Calculated properties

## PdSeO3 (C2/m)
r2SCAN with spin–orbit coupling results
SOC-corrected r2SCAN band gap: 0.72 eV
observed: PdSeO3 (P21/m): optical gap 2.71 eV (nanostructure, 2 layers, UV-vis absorption)

## Pt5Al2Si (Pbam)
DFT-r2SCAN results
mean Bader basin volume V_Bader of Pt: 19.6 Å3
mean Bader basin volume V_Bader of Al: 5.1 Å3
mean Bader basin volume V_Bader of Si: 7.8 Å3

## Y2Se2S (Immm), (011) surface plane, Se-terminated, with Y beneath, from the bulk band edges
DFT-HSE06 results
surface electron affinity (EA): 4.34 eV

## IrSb3 (Im-3)
PBE0 results
calculated band-gap energy: 1.32 eV

## InP, C_{P}-O_{P} associate
DFT-HSE06 results
complex binding energy for C_{P}^{-1} + O_{P}^{+1} -> (C_{P}-O_{P})^{0} (positive means attraction): 0.49 eV

## IrAl2 (Fm-3m)
optB88-vdW results
E_form: -0.74 eV per atom

## Sb2Te3 (R-3m)
DFT (LDA) results
mass density: 6.77 g/cm³
E_hull (compound itself excluded from the hull): -29 meV atom⁻¹
electronic DOS g(EF): 0.01 per eV per atom
observed: density 6.52 g/cm³ (rhombohedral, 298 K)

## CaZr(BO3)2 (R-3)
DFT-r2SCAN results
rms displacement of Ca along c at 298 K: 0.081 Å
rms vibrational amplitude of calcium in a direction perpendicular to c at 298 K: 0.087 Å
rms displacement of Zr along c at 298 K: 0.073 Å
rms vibrational amplitude of zirconium in a direction perpendicular to c at 298 K: 0.066 Å
rms displacement of B along c at 298 K: 0.083 Å
rms vibrational amplitude of boron in a direction perpendicular to c at 298 K: 0.072 Å